DFT results

[DFT (PBE)] tetragonal Hf2Ge (I4/mcm, #140), (001) plane strained biaxially by -2.4%: strain energy per atom = 21.41 meV/atom, ⟨σ_∥⟩ (tension positive) = -7.206 GPa
[PBE+D3(BJ)] monoclinic ZnPS3 (C2/m, #12), two-dimensional (2D) nanosheet, N = 2 layers: energy of cleavage = 0.3 J/m2
[r2SCAN meta-GGA] tetragonal Ag3Pd2Lu4La3 (P4/mmm, #123): density = 9.37 g/cm^3, E_hull (compound itself excluded from the hull) = 20 meV/atom, cohesive energy (E_coh) = 4.27 eV atom⁻¹, electronic DOS g(E_F) = 0.76 per eV per atom
[r2SCAN meta-GGA] KAcF4 (P4/mmm): volume = 18 A^3/atom
[PBEsol, quasi-harmonic to first order] La4Sb3 (I-43d): direction-averaged linear CTE at 300 K from PBEsol = 10.9 10⁻⁶/K, average linear thermal expansion coefficient from 300 to 1000 K calculated with PBEsol = 11.4 10⁻⁶/K, average Grüneisen parameter at 300 K (PBEsol) = 1.45, (∂P/∂T)_V at 300 K from PBEsol = 1.93 MPa/K
[DFT (PBEsol)] spinel cadmium aluminum oxide: isotropic shear modulus μ (Hill approximation) = 68.63 GPa, modulus of elasticity (Hill average) = 183.4 GPa, second-order elastic constant C11 = 239.3 GPa, second-order elastic constant C12 = 160.4 GPa, second-order elastic constant C44 = 99.43 GPa
[DFT (PBEsol)] cubic Ti3LuN4 (Pm-3m, #221): volume = 10 A^3/atom
[r²SCAN+U fit to orders, Monte Carlo] CsFeF4 (P4/mmm): Néel temperature from energy mapping = 201 K [experiment: CsFeF4 (α): Néel temperature 160 K (magnetic susceptibility)]
[MACE-MPA-0 (machine-learned potential)] Ti3Co3Ge2Si (P-6): formation energy = -0.7 eV atom⁻¹
[r2SCAN meta-GGA] rhombohedral thallium bismuth disulfide (TlBiS2) (R-3m, #166): density = 7.26 g/cm^3, E_hull (compound itself excluded from the hull) = -19 meV/atom, cohesive energy (E_coh) = 3.06 eV atom⁻¹
[r2SCAN meta-GGA] tetragonal Cr2AgYO8 (I-4, #82): magnetic moment = 0.0 μ_B/atom
[r2SCAN meta-GGA] rhombohedral ZrScP2 (R-3m, #166): density = 4.43 g/cm^3, cohesive energy (E_coh) = 5.75 eV atom⁻¹, electronic DOS g(E_F) = 0.384 per eV per atom
[CHGNet 0.3.0 (machine-learned potential)] AuGa2 (Fm-3m): volume = 20 A^3/atom [experiment: volume 18.57 Å³/atom (diffraction)]
[r2SCAN meta-GGA] cubic InYCs2F6 (Fm-3m, #225): formation energy = -3.3 eV atom⁻¹
[r2SCAN meta-GGA] tetragonal ordered AgHg0.5Zn0.5 (P4/mmm, #123): volume = 18 A^3/atom
[HSE06 hybrid DFT] trigonal Mg2CaSb2 (P-3m1, #164): computed energy band gap = 1.3 eV
[r²SCAN+D4] orthorhombic antimony selenide iodide (SbSeI) (Pnma, #62): volume = 35 A^3/atom [experiment: volume 31.15 Å³/atom (diffraction)]
[r2SCAN meta-GGA] rhombohedral LiNCO (R3m, #160): density = 1.918 g/cm^3, average nearest-neighbor distance = 1.435 angstrom, cell length a = 3.212 angstrom, c-axis length = 14.23 angstrom, average distance from the Li site to its 6 nearest neighbors = 2.193 angstrom
[r2SCAN meta-GGA] Ca2Mn5Ga3 (I4/mmm) (remark: the magnetic order is undecided): energy of the lowest non-ferromagnetic order relative to the ferromagnetic state = -96 meV per magnetic atom
[HSE06@PBE] cubic Ca4SeO3 (Pm-3m, #221): computed energy band gap = 4.4 eV
[r²SCAN, of the electrons alone, at long wavelengths] tetragonal In4LiF5 (I4/m, #87): RI = 2.577, birefringence magnitude = 0.287
[r2SCAN meta-GGA] monoclinic URbO3Cl (C2/m, #12): magnetic moment = 0.0 μ_B/atom
[PW91] rhombohedral BST 50/50 (BaSrTi2O6) (R3m, #160), +1.5% biaxial (0001) strain at constant perpendicular cell length: computed energy band gap = 2.3 eV [experiment: Ba0.5Sr0.5TiO3 (alloy, Pm-3m): optical gap 3.05 eV (film, spin-coated at 5500 rpm on Si, annealed at 850 C, Tauc plot from reflectance)]
[r²SCAN+rVV10] CsCu2P (P4/nmm): density = 4.87 g/cm^3, E_hull (compound itself excluded from the hull) = 35 meV/atom, cohesive energy (E_coh) = 3.42 eV atom⁻¹